Computed values

formula & symmetry & system & theory & remark & result & measured \\
\hline
intermetallic YAu3 & Pmmn, no. 59 & - & vdW-DF2 & - & unit cell dimension a 5.172 Å; unit-cell edge length b 6.666 Å; lattice parameter c 5.274 Å & - \\
intermetallic MgAu6Ag & P-6m2, no. 187 & Cd at the Au position (CdAu) (site 2 of 2), 1 out of 18 & r2SCAN & - & unit cell dimension a 5.809 Å; lattice parameter c 4.793 Å; average of the 12 shortest interatomic distances from the doping site 2.930 Å; relative change in volume per atom 0.566 % & - \\
WMoSiGe3 & Amm2, no. 38 & - & r2SCAN & - & unit cell dimension a 4.655 Å; unit-cell edge length b 4.660 Å; lattice parameter c 8.094 Å; mass per unit volume 9.945 g cm⁻³; average distance from each atom to its closest neighbor 2.639 Å & - \\
MnP-type nickel monosilicide & Pnma, no. 62 & - & r2SCAN0 & - & unit cell dimension a 5.062 Å; unit-cell edge length b 3.336 Å; lattice parameter c 5.477 Å & a = 5.186, b = 3.331, c = 5.625 Å (powder X-ray diffraction, on the paper's own axes) \\
pyrite-type osmium disulfide & - & - & PBE+D3 & - & unit cell dimension a 5.615 Å & a = 5.62 Å (erlichmanite (pyrite type), synthetic) \\
intermetallic Sr2Zn4Ga3Sn & P-4m2, no. 115 & - & r2SCAN & - & unit cell dimension a 4.398 Å; lattice parameter c 10.95 Å; mass per unit volume 5.998 g cm⁻³; average distance from each atom to its closest neighbor 2.735 Å; min. Sr–1NN distance 3.351 Å; maximum distance from Sr to its first-shell neighbors 3.604 Å & - \\
intermetallic LaMnTiSn2 & I-4m2, no. 119 & - & PBEsol & doubtful & unit cell dimension a 4.293 Å; lattice parameter c 12.30 Å; mass per unit volume 7.019 g cm⁻³; average distance from each atom to its closest neighbor 2.833 Å & - \\
ErScP2O8 & I-4m2, no. 119 & - & PBEsol & - & unit cell dimension a 6.747 Å; lattice parameter c 5.876 Å; mass per unit volume 4.992 g cm⁻³; average distance from each atom to its closest neighbor 1.661 Å & - \\
palladium platinum boride PdPtB & P2/m, no. 10 & biaxial ε_∥ = +2.25%, (001) plane & r2SCAN & - & unit cell dimension a 4.635 Å; unit-cell edge length b 3.273 Å; lattice parameter c 5.168 Å; mass per unit volume 13.24 g cm⁻³; average distance from each atom to its closest neighbor 2.121 Å; min. B–1NN distance 2.090 Å & - \\
LaNiGa3 & I4mm & Y substituting for La, 1 in 5 & r2SCAN & - & unit cell dimension a 4.257 Å; lattice parameter c 10.18 Å; average of the 17 shortest interatomic distances from the doping site 3.280 Å; relative change in volume per atom -1.488 % & - \\
zircon-type ZrSiO4 & - & - & r2SCAN & - & unit cell dimension a 6.624 Å; lattice parameter c 5.989 Å; mass per unit volume 4.634 g cm⁻³; average distance from each atom to its closest neighbor 1.709 Å; min. O–1NN distance 1.624 Å; maximum distance from O to its first-shell neighbors 1.624 Å & a = 6.604, c = 5.979 Å (zircon, 298 K, X-ray diffraction), density 4.65 g/cm³ (zircon) \\
intermetallic Zr6Ta3Ir2Rh & Cmmm, no. 65 & biaxial ε_∥ = +0.75%, (100) plane & PBEsol & - & unit cell dimension a 4.614 Å; unit-cell edge length b 14.06 Å; lattice parameter c 6.871 Å; mass per unit volume 11.76 g cm⁻³; average distance from each atom to its closest neighbor 2.849 Å; min. Ta–1NN distance 2.935 Å & - \\
cesium ytterbium sulfide CsYbS2 & P63/mmc, no. 194 & Se at the S position (SeS), 1 out of 16 & r2SCAN & - & unit cell dimension a 4.069 Å; lattice parameter c 16.03 Å; average of the 3 shortest interatomic distances from the doping site 2.851 Å; relative change in volume per atom 0.807 % & - \\
rubidium tin bromide RbSn2Br5 & I4/mcm, no. 140 & - & PBE0 & - & unit cell dimension a 8.532 Å; lattice parameter c 15.313 Å & a = 8.433, c = 14.735 Å (tetragonal, (NH4)Pb2Br5 type, 295 K, neutron powder diffraction) \\
rutile-type osmium dioxide & - & - & r2SCAN+rVV10 & - & unit cell dimension a 4.452 Å; lattice parameter c 3.192 Å & a = 4.51, c = 3.19 Å (tetragonal) \\
Mo2Ge3 & C2/m & - & r2SCAN & - & unit cell dimension a 13.13 Å; unit-cell edge length b 3.195 Å; lattice parameter c 9.548 Å; mass per unit volume 8.040 g cm⁻³; average distance from each atom to its closest neighbor 2.546 Å; conventional unit-cell parameter β 122.3 deg & - \\
intermetallic HfTi5Mo2Ga4 & C2/m, no. 12 & - & r2SCAN & - & unit cell dimension a 8.667 Å; unit-cell edge length b 6.827 Å; lattice parameter c 6.865 Å; mass per unit volume 7.652 g cm⁻³; average distance from each atom to its closest neighbor 2.716 Å; conventional unit-cell parameter β 108.3 deg & - \\
Mg4BiSbN6 & Cm, no. 8 & - & r2SCAN & - & unit cell dimension a 5.941 Å; unit-cell edge length b 10.35 Å; lattice parameter c 5.449 Å; mass per unit volume 5.077 g cm⁻³; average distance from each atom to its closest neighbor 2.038 Å; conventional unit-cell parameter β 90.16 deg & - \\
titanium oxide Ti6O & P-31m, no. 162 & biaxial ε_∥ = -2%, (11-20) plane & r2SCAN & - & unit cell dimension a 5.050 Å; lattice parameter c 4.631 Å; mass per unit volume 4.835 g cm⁻³; average distance from each atom to its closest neighbor 2.071 Å; min. Ti–1NN distance 2.060 Å; maximum distance from Ti to its first-shell neighbors 2.098 Å & unstrained Ti6O (P-31m): a = 5.13, c = 4.74 Å (diffraction) \\
MnPd14Cu & P4/mmm & - & r2SCAN & - & unit cell dimension a 5.488 Å; lattice parameter c 7.821 Å & - \\
Y5Si3 & P63/mcm & - & HSE06 & - & unit cell dimension a 8.439 Å; lattice parameter c 6.381 Å & a = 8.42 Å \\
intermetallic PtNi3CuAl3 & P4mm, no. 99 & - & r2SCAN & - & unit cell dimension a 2.885 Å; lattice parameter c 11.67 Å & - \\
gallium selenide GaSe2 & - & S at the Se position (SSe) (2-fold site) in a sheet, 1 out of 48 & PBEsol & - & unit cell dimension a 3.802 Å; unit-cell edge length b 7.653 Å; thickness d from the bottommost to the topmost atom 3.015 Å; average of the 2 shortest interatomic distances from the doping site 2.227 Å; relative change in area per atom -0.174 % & - \\
intermetallic Ag3AuCu2Sn2 & Amm2, no. 38 & - & PBEsol & - & unit cell dimension a 4.609 Å; unit-cell edge length b 5.997 Å; lattice parameter c 9.802 Å; mass per unit volume 10.85 g cm⁻³; average distance from each atom to its closest neighbor 2.762 Å & - \\
cobalt gallium germanide Co3Ga2Ge & Cmmm, no. 65 & spin polarisation off & PBEsol & - & unit cell dimension a 4.072 Å; unit-cell edge length b 12.31 Å; lattice parameter c 2.769 Å; mass per unit volume 9.301 g cm⁻³; average distance from each atom to its closest neighbor 2.423 Å & - \\
intermetallic Ta2VFe3 & R-3m, no. 166 & - & r2SCAN & doubtful & unit cell dimension a 4.904 Å; lattice parameter c 11.90 Å & - \\
lanthanum selenide La3Se4 & I-43d, no. 220 & - & LDA & - & unit cell dimension a 8.878 Å & a = 9.06 Å (diffraction) \\
BaCuGa2 & Cmcm & - & r2SCAN & - & unit cell dimension a 4.136 Å; unit-cell edge length b 12.34 Å; lattice parameter c 7.161 Å; mass per unit volume 6.187 g cm⁻³; average distance from each atom to its closest neighbor 2.707 Å & - \\
TiBr2I & Cmcm, no. 63 & - & rev-vdW-DF2 & - & unit cell dimension a 11.44 Å; unit-cell edge length b 7.018 Å; lattice parameter c 6.033 Å; mass per unit volume 4.590 g cm⁻³; average distance from each atom to its closest neighbor 2.620 Å; mean Br–neighbor distance (2 nearest neighbors) 2.568 Å & - \\
lead cadmium tin sulfide PbCdSn4S6 & P2/m, no. 10 & - & r2SCAN & - & unit cell dimension a 7.133 Å; unit-cell edge length b 4.104 Å; lattice parameter c 9.965 Å; mass per unit volume 5.618 g cm⁻³; average distance from each atom to its closest neighbor 2.808 Å; conventional unit-cell parameter β 90.35 deg & - \\
Sc10Ge3Te3 & P-62m, no. 189 & Zr at the Sc position (ZrSc) (next to 3 Ge, 10 Sc and 2 Te), 1 out of 20 & r2SCAN & - & unit cell dimension a 8.222 Å; lattice parameter c 5.807 Å; average of the 15 shortest interatomic distances from the doping site 3.308 Å; relative change in volume per atom -0.282 % & - \\
antimony arsenide & R3m, no. 160 & - & SCAN & - & unit cell dimension a 4.070 Å; lattice parameter c 10.597 Å & a = 4.066, c = 10.889 Å (single crystal, 295 K, single-crystal X-ray diffraction) \\